First-principles data

compound; space group; expt.; functional; result
ZnSc8; I4/mmm; -; DFT (r2SCAN); "saturation magnetization 0.16 T; spin polarization at the Fermi level 26 %"
NpGaPbCl6; P-31c; -; r2SCAN+U; saturation magnetization 0.16 T
Ti4FeCoS8; P-1; -; DFT (r2SCAN); "saturation magnetization 0.17 T; spin polarization at the Fermi level -58 %"
In3Ag2Ba8; Cmmm; -; DFT (r2SCAN); "saturation magnetization 0.035 T; spin polarization at the Fermi level 18 %"
Ru3CdBa4O12; C2/m; -; DFT (r2SCAN); saturation magnetization 0.080 T
Np2RbSbS8; Cm; -; r2SCAN+rVV10; saturation magnetization 0.23 T
Sc8CuSe3; Pm; -; DFT (r2SCAN); "saturation magnetization 0.024 T; spin polarization at the Fermi level -3 %"
Al2PtIrCo2Ti2; P-4m2; -; DFT (r2SCAN); "saturation magnetization 0.013 T; spin polarization at the Fermi level 15 %"
AlAcIO6; P312; -; DFT (r2SCAN); "saturation magnetization 0.089 T; spin polarization at the Fermi level 55 %"
PuLiCsCl5; C2/c; -; r2SCAN+rVV10; saturation magnetization 0.23 T
U3Cs2S8; C2/m; -; r2SCAN+rVV10; saturation magnetization 0.053 T
ScNiS2; P3m1; -; DFT (r2SCAN); "saturation magnetization 0.14 T; spin polarization at the Fermi level -58 %"
NpCeSe2S; Cmcm; -; r2SCAN+rVV10; "saturation magnetization 0.43 T; spin polarization at the Fermi level 100 %"
Cu2BiBr6; C2/m; -; r2SCAN+rVV10; "saturation magnetization 0.043 T; spin polarization at the Fermi level -98 %"
NiTl2Br6; Fm-3m; -; r2SCAN+U+rVV10; "saturation magnetization 0.003 T; spin polarization at the Fermi level 56 %"
Cd2NaCs3F9; P-3m1; -; DFT (r2SCAN); "saturation magnetization 0.044 T; spin polarization at the Fermi level -100 %"
TaUSrO6; P-31c; -; r2SCAN+U; saturation magnetization 0.083 T
Zn2Ni9Hf; P4/mmm; -; DFT (r2SCAN); "saturation magnetization 0.24 T; spin polarization at the Fermi level -65 %"
La2MnVO6; P21/c; -; r2SCAN+U; saturation magnetization 0.56 T
Ca2La3NpN6; P-1; -; DFT (r2SCAN); saturation magnetization 0.12 T
PuP; Fm-3m; saturation moment per atom 0.21 μB (NaCl type, magnetization); DFT (r2SCAN); saturation magnetization 1.24 T
YbTaO4; P2/c; saturation moment per atom 0.249 μB (M' monoclinic, powder, isothermal magnetization up to 14 T); DFT (r2SCAN); saturation magnetization 0.16 T
Yb3H8; P-31m; -; DFT (r2SCAN); "saturation magnetization 0.025 T; spin polarization at the Fermi level -12 %"
V2TiAg2Se6; C2/m; -; DFT (r2SCAN); "saturation magnetization 0.20 T; spin polarization at the Fermi level 93 %"
MoKCsF6; P-31c; -; r2SCAN+U; saturation magnetization 0.11 T
Tutton salt Tl2Ni(SeO4)2·6H2O; -; -; r2SCAN+U; saturation magnetization 0.066 T
Ni3S4 (trinickel tetrasulfide); C2/m; -; DFT (r2SCAN); "saturation magnetization 0.026 T; spin polarization at the Fermi level 52 %"
Zr2UNa2S6; C2/m; -; DFT (r2SCAN); "saturation magnetization 0.16 T; spin polarization at the Fermi level 9 %"
InTiY2N; P4/mmm; -; DFT (r2SCAN); "saturation magnetization 0.21 T; spin polarization at the Fermi level 7 %"
CoEuNaH6; F-43m; -; DFT (r2SCAN); "saturation magnetization 0.91 T; spin polarization at the Fermi level 99 %"
Au2Pt5Mn; I4/mmm; -; DFT (r2SCAN); "saturation magnetization 0.52 T; spin polarization at the Fermi level -2 %"
Mn2As3; C2/m; -; DFT (r2SCAN); "saturation magnetization 0.78 T; spin polarization at the Fermi level 54 %"